Computed values

SevenNet-0 (machine-learned potential) gives the calcium oxide CaO₂ in No. 15 a volume of 13.0 Å³ per atom. DFT-r2SCAN gives the Sc-Ir-Cu compound Sc₃IrCu₂ in No. 164 a volume of 16.8 Å³ per atom. DFT-r2SCAN gives the yttrium gallium oxide Y₃GaO₆ in No. 36 a volume of 13.3 Å³ per atom. MACE-MPA-0 (machine-learned potential) predicts that ordered KRbTe₀.₅Se₀.₅ in No. 74 has a volume of 45.7 Å³ per atom. PET-MAD-S 1.6 (machine-learned potential) predicts that InGa6As5Bi2 in Imm2 (+2.25% biaxial strain in the (001) plane) has a volume of 26.7 Å³ per atom. DFT-r2SCAN predicts that the Pt-Ni-Ag compound Pt₃Ni₂Ag in No. 123 (remark: doubtful) has a volume of 14.2 Å³ per atom. DFT-r2SCAN gives Mg4ScS5 in I4/mmm a volume of 17.7 Å³ per atom. rev-vdW-DF2 gives the zirconium selenide ZrSe₃ in No. 11 (+3% (001) biaxial strain) a volume of 24.9 Å³ per atom. Experimentally, unstrained ZrSe3 (P21/m) has a volume of 23.89 Å³/atom (diffraction). DFT-PBEsol gives the titanium copper boride TiCuB in No. 166 a volume of 11.4 Å³ per atom. DFT-r2SCAN predicts that ordered BeHg₂Te₂.₅Se₀.₅ in No. 8 has a volume of 29.3 Å³ per atom. DFT-r2SCAN predicts that the Ca-Pt-Ag compound Ca₆Pt₂Ag in No. 71 has a volume of 28.6 Å³ per atom. r²SCAN+rVV10 gives ordered Rb₀.₅K₀.₂₅Na₀.₂₅I in No. 10 a volume of 43.1 Å³ per atom.